Simulation summary

crystal	space group	system	method	remark	result	experiment
CuAu (101)/Nb2O5 (100)	-	-	r2SCAN+rVV10	this method failed a lab check: a work of adhesion's change between two substrates	interfacial cleavage energy 0.85 J/m2; W_adh (upper limit 2 × metal surface energy) 0.85 J/m2; θ_c 113 deg	-
Cu4TiSe4	I-42m	(101) facet, a half-occupied layer of Cu termination above Se, Cu, Se and CuTi	r2SCAN meta-GGA	-	empty surface state depth below E_C 0.19 eV; azimuthally averaged tensile surface stress -0.7 N/m	-
amorphous 90.7TiO2·9.3Al2O3	-	-	r2SCAN+rVV10	a learned potential made the glass	vibrational specific heat (harmonic, T = 100 K) 0.233 J/g·K; vibrational specific heat (harmonic, T = 150 K) 0.390 J/g·K; vibrational specific heat (harmonic, T = 200 K) 0.518 J/g·K; vibrational specific heat (harmonic, T = 250 K) 0.617 J/g·K; vibrational specific heat (harmonic, T = 300 K) 0.691 J/g·K; vibrational specific heat (harmonic, T = 400 K) 0.787 J/g·K	-
VSe2	P63/mmc	sheet, 1 layer	HSE06+D3(BJ)	doubtful: the cells may be in different spin or electronic states, so their differences needn't come from the stated change	workfunction 5.06 eV	VSe2 (P-3m1): work function = 5 eV (film, 1 layer, 300 K, synchrotron photoemission)
C8H7SbTe2	P21	-1.5% biaxial strain in the (001) plane	DFT-LDA	-	calculated smallest direct gap 0.613 eV	-
Ag6MnGeS8	F-43m	-	r2SCAN meta-GGA	-	Ag magnetic moment -0.07 μ_B; Mn magnetic moment 2.61 μ_B	-
Fm-3m Al(110) on P4/nmm LaCuOS(102), fit 3	-	-	r2SCAN+rVV10	-	shortest nearest-neighbour distance across the interface 1.78 Å; interface dipole 1.10 eV	-
Mo (110)/PdCoO2 (01−12)	-	-	r2SCAN+rVV10	-	interlayer distance at the interface 1.68 Å	-